DFT results

Formula & Space group & Functional & Formation enthalpy [eV atom⁻¹] & measured \\
\hline
La3Al2Ge2 & Immm & r2SCAN meta-GGA & -0.81 & - \\
TlScTe2 & R-3m & r²SCAN+rVV10 & -1.08 & - \\
Zn2GeHfO6 & R3 & MACE-MPA-0+D3(BJ) (machine-learned potential) & -2.25 & - \\
EuBi(BO3)2 & R-3 & r2SCAN meta-GGA & -2.46 & - \\
K2TlSbTe4 & I-42m & r²SCAN+rVV10 & -0.61 & - \\
K2MgO2 & Ibam & r2SCAN meta-GGA & -1.89 & - \\
CeNiAs & P63/mmc & r2SCAN meta-GGA & -1.14 & - \\
Ca3La2Si10 & R-3m & r2SCAN meta-GGA & -0.48 & - \\
LaPdSb & P63/mmc & r2SCAN meta-GGA & -1.26 & - \\
MnPdPt & P4/mmm & r2SCAN meta-GGA & -0.48 & - \\
bismuth thiochloride & Pmmn & r²SCAN+rVV10 & -0.77 & BiSCl (Pnma): formation enthalpy -208 kJ/mol, or -0.717 eV per atom (at 298 K, from decomposition pressures) \\
NiMnO(SO4) & C2/c & r²SCAN+U & -1.60 & - \\
SrPt3Al2 & P6/mmm & GGA-PBE & -1.02 & - \\
BiNb2Se4 & R-3m & r2SCAN meta-GGA & -0.85 & - \\
VMoN2 & P-3m1 & GGA-PBE & -0.77 & - \\
TlCuSnS3 & Cmcm & r2SCAN meta-GGA & -0.41 & - \\